{"formula": "Rb₂BaAcF₈", "sg": "I4̄m2, no. 119", "xc": "r2SCAN meta-GGA", "J_s [T]": 0.047, "spin polarization at E_F [%]": -100}
{"formula": "Li₃MnNbO₆", "sg": "C2, no. 5", "xc": "r²SCAN+U", "J_s [T]": 0.32}
{"formula": "YIr₂Al₃", "sg": "P6/mmm, no. 191", "xc": "r2SCAN meta-GGA", "J_s [T]": 0.060, "spin polarization at E_F [%]": -21}
{"formula": "GdCrO4", "sg": "I41/amd", "xc": "r²SCAN+U", "J_s [T]": 1.14, "energy by which FM order is favored over the best competing order [meV per magnetic atom]": 2, "experiment": "saturation moment per atom = 1.312 μB (powder, 4 K, SQUID magnetometry at 9 T)"}
{"formula": "Na₃InCr₂S₆", "sg": "C2/m, no. 12", "xc": "r2SCAN meta-GGA", "J_s [T]": 0.31}
{"formula": "KNa₄Ag₃F₁₂", "sg": "Im3̄, no. 204", "xc": "r2SCAN meta-GGA", "J_s [T]": 0.083, "spin polarization at E_F [%]": 100}
{"formula": "Cs5PtSb2", "sg": "R-3m", "xc": "r²SCAN+rVV10", "J_s [T]": 0.033, "spin polarization at E_F [%]": -88}
{"formula": "VSb", "sg": "Pmma, no. 51", "xc": "r²SCAN+rVV10", "J_s [T]": 0.028, "spin polarization at E_F [%]": 22}
{"formula": "Ba2LaReO6", "sg": "Fm-3m", "xc": "r2SCAN meta-GGA", "J_s [T]": 0.15, "spin polarization at E_F [%]": 100}
{"formula": "CsNpBr₆", "sg": "C2/c, no. 15", "xc": "r²SCAN+rVV10", "J_s [T]": 0.082}
{"formula": "K4AgPu3O12", "sg": "C2/m", "xc": "r²SCAN+U", "J_s [T]": 0.19}
{"formula": "LiCeO₂", "sg": "P2₁/c, no. 14", "xc": "r²SCAN+U", "J_s [T]": 0.23}
{"formula": "Fr₄RbHg₃F₁₂", "sg": "Im3̄m, no. 229", "xc": "r2SCAN meta-GGA", "J_s [T]": 0.028, "spin polarization at E_F [%]": -98}
{"formula": "KCeGeSe₄", "sg": "P2₁, no. 4", "xc": "r²SCAN+rVV10", "J_s [T]": 0.057}
{"formula": "MnTi₂(PO₄)₃", "sg": "R3̄c, no. 167", "xc": "r²SCAN+U", "J_s [T]": 0.21}
{"formula": "MnSeAt", "sg": "Pmmn, no. 59", "xc": "r²SCAN+rVV10", "J_s [T]": 0.53, "spin polarization at E_F [%]": 100}
{"formula": "KSrMnCl₅", "sg": "C2/c, no. 15", "xc": "r²SCAN+U+rVV10", "J_s [T]": 0.23}
{"formula": "MnPd₆Sn", "sg": "P4/mmm, no. 123", "xc": "r2SCAN meta-GGA", "J_s [T]": 0.44, "spin polarization at E_F [%]": -7}
{"formula": "WCo", "sg": "R-3m", "xc": "r2SCAN meta-GGA", "J_s [T]": 0.17, "spin polarization at E_F [%]": -5}
{"formula": "CsNaUCl₆", "sg": "P3̄1c, no. 163", "xc": "r²SCAN+U", "J_s [T]": 0.069}
{"formula": "Ni₇Rh₂Pd", "sg": "P1̄, no. 2", "xc": "r2SCAN meta-GGA", "J_s [T]": 0.75, "spin polarization at E_F [%]": -74}
{"formula": "Na2AgCaF6", "sg": "P1", "xc": "r2SCAN meta-GGA", "J_s [T]": 0.080}
{"formula": "CaBiOsO₆", "sg": "P3̄1c, no. 163", "xc": "r2SCAN meta-GGA", "J_s [T]": 0.093, "spin polarization at E_F [%]": 100}
{"formula": "Ca₂Fe₃Al₉", "sg": "C2/c, no. 15", "xc": "r2SCAN meta-GGA", "J_s [T]": 0.098, "spin polarization at E_F [%]": -1}
{"formula": "Nb3VMn4", "sg": "P4/mmm", "xc": "r2SCAN meta-GGA", "J_s [T]": 0.22, "spin polarization at E_F [%]": 36}
{"formula": "Y₂CoPd", "sg": "P4/mmm, no. 123", "xc": "r2SCAN meta-GGA", "J_s [T]": 0.12, "spin polarization at E_F [%]": 30}
{"formula": "MgFeRh₄Al₂", "sg": "P4/mmm, no. 123", "xc": "r2SCAN meta-GGA", "J_s [T]": 0.48, "spin polarization at E_F [%]": -4}
{"formula": "K₂Pu₂VS₆", "sg": "C2/m, no. 12", "xc": "r²SCAN+rVV10", "J_s [T]": 0.45, "spin polarization at E_F [%]": 100}
{"formula": "NaUBrCl₄", "sg": "C2/m, no. 12", "xc": "r²SCAN+U", "J_s [T]": 0.092}
{"formula": "FeCo₂Pt₉", "sg": "P4/mmm, no. 123", "xc": "r2SCAN meta-GGA", "J_s [T]": 0.73, "spin polarization at E_F [%]": -8}
{"formula": "RbPu₂S₆", "sg": "Immm, no. 71", "xc": "r²SCAN+rVV10", "J_s [T]": 0.47, "spin polarization at E_F [%]": 100}
{"formula": "LiCr2O4", "sg": "Fd-3m", "xc": "r²SCAN+U", "J_s [T]": 0.84, "spin polarization at E_F [%]": 100}